| Formula | Space group | System | Method | Remark | Volume [Å³/atom] | experimental value |
|---|---|---|---|---|---|---|
| cobalt monoboride (CoB) | Cmcm | - | PET-OMat-S (machine-learned potential) | - | 8 | CoB (Pnma): volume 7.86 Å³/atom (diffraction) |
| RhPdO2 | R-3m | -1.6% [0001] uniaxial strain | DFT (PBEsol) | - | 12 | - |
| Hg2PBrCl | C2/m | - | r²SCAN+rVV10 | - | 24 | - |
| Hf4FeBi2 | I4/mcm | - | r2SCAN meta-GGA | - | 23 | - |
| Mg2HgCdZn2As4 | I41cd | - | r2SCAN meta-GGA | - | 23 | - |
| L12 PdCu3 | Pm-3m | - | r2SCAN meta-GGA | - | 12 | volume 12.56 Å³/atom (diffraction) |
| RaCaGdBiO6 | C2/c | - | r2SCAN meta-GGA | - | 16 | - |
| Y4AgAuMg2 | P4/nmm | superlattice, 2/2 stacking | DFT (PBEsol) | - | 24 | - |
| Al4NP2As | Pmm2 | - | DFT (PBEsol) | - | 18 | - |
| SnPbYI7 | Cm | - | rev-vdW-DF2 | - | 41 | - |
| ZrAgSn | I4mm | - | MACE-MPA-0 (machine-learned potential) | - | 21 | - |
| SrZn3In | I4mm | - | r2SCAN meta-GGA | - | 22 | - |
| CaMg5Ga2 | Immm | - | PET-OMAD-S (machine-learned potential) | - | 23 | - |
| magnesium metagermanate ilmenite | - | -3% [0001] uniaxial strain | DFT (PBEsol) | - | 10 | unstrained MgGeO3 (R-3): volume 9.67 Å³/atom (diffraction) |
| ScHfN | P3m1 | - | optB88-vdW | - | 16 | - |
| Sn5C4O | Immm | ε_biax = +3% in the (001) plane | HSE06 hybrid DFT | - | 14 | - |
| potassium metasilicate (K2SiO3) | P21/c | - | HSE06+D3 | - | 16 | volume 16.80 Å³/atom (diffraction) |
| Mn3PaO6 | P1 | - | r²SCAN+U | - | 12 | - |
| SrCa7In16O32 | P-43m | - | r²SCANh | - | 14 | - |
| Ti2PdNiSi4 | Pm | -2.4% [010] uniaxial strain | r²SCAN+rVV10 | - | 14 | - |
| CsCl-type ScCu | - | - | r2SCAN meta-GGA | - | 17 | volume 17.26 Å³/atom (diffraction) |
| InGa3As3Sb | P3m1 | - | PET-MAD-S 1.6 (machine-learned potential) | - | 26 | - |
| BaFe4O7 | P63/m | +1.5% [1-100] uniaxial strain | HSE06 hybrid DFT | not the ground state | 14 | unstrained BaFe4O7 (P63/m): volume 13.27 Å³/atom (diffraction) |
| Mg2Zn2NiO5 | R-3m | - | r²SCAN+U | - | 9 | - |
| TaRh2 | C2/m | - | vdW-DF2 | - | 17 | - |
| La6Co3Ga | P21/m | - | r2SCAN meta-GGA | - | 28 | - |
| Fr2OsO3 | P63/mmc | - | r²SCAN+rVV10 | - | 29 | - |
| LaMg2Cu2 | I4/mmm | - | r2SCAN meta-GGA | - | 21 | - |
| silver tetracyanoborate (AgBC4N4) | P-43m | +0.8% [001] uniaxial strain | HSE06 hybrid DFT | - | 19 | - |
| TaPd7Pt4 | P-1 | - | r2SCAN meta-GGA | - | 15 | - |
| Na2ZnSnSeS3 | Cm | - | r2SCAN meta-GGA | - | 26 | - |
| Y3Fe | Pnma | no spin | r2SCAN meta-GGA | - | 26 | - |